Simulation summary

r2SCAN+U predicts that CrSiF6 (P-1) has a Cv (T = 50 K) of 26.4 J/(mol K), a Cv (T = 100 K) of 63.2 J/(mol K), a Cv (T = 200 K) of 118.4 J/(mol K), a Cv (T = 298 K) of 150.4 J/(mol K), a Cv (T = 600 K) of 184.0 J/(mol K) and a Cv (T = 1000 K) of 193.6 J/(mol K).
r2SCAN+rVV10 gives Fe2 K3 Se4 (Pnma, No. 62) a Cv (T = 50 K) of 91.8 J/(mol K), a Cv (T = 100 K) of 162.9 J/(mol K), a Cv (T = 200 K) of 204.3 J/(mol K), a Cv (T = 298 K) of 215.1 J/(mol K), a Cv (T = 600 K) of 222.3 J/(mol K) and a Cv (T = 1000 K) of 223.2 J/(mol K).
DFT (r2SCAN) predicts that RuTe2 (Pa-3) has a Cv (T = 50 K) of 18.6 J/(mol K), a Cv (T = 100 K) of 47.7 J/(mol K), a Cv (T = 200 K) of 66.3 J/(mol K), a Cv (T = 298 K) of 70.8 J/(mol K), a Cv (T = 600 K) of 73.8 J/(mol K) and a Cv (T = 1000 K) of 74.4 J/(mol K). When it is measured, the heat capacity is 72.42 J/(mol K) (powder, 298.15 K, adiabatic calorimetry).
r2SCAN+rVV10 gives Bi1 Sb1 Te1 (Pnma, No. 62) a Cv (T = 50 K) of 45.9 J/(mol K), a Cv (T = 100 K) of 64.5 J/(mol K), a Cv (T = 200 K) of 72.0 J/(mol K), a Cv (T = 298 K) of 73.5 J/(mol K), a Cv (T = 600 K) of 74.4 J/(mol K) and a Cv (T = 1000 K) of 74.7 J/(mol K).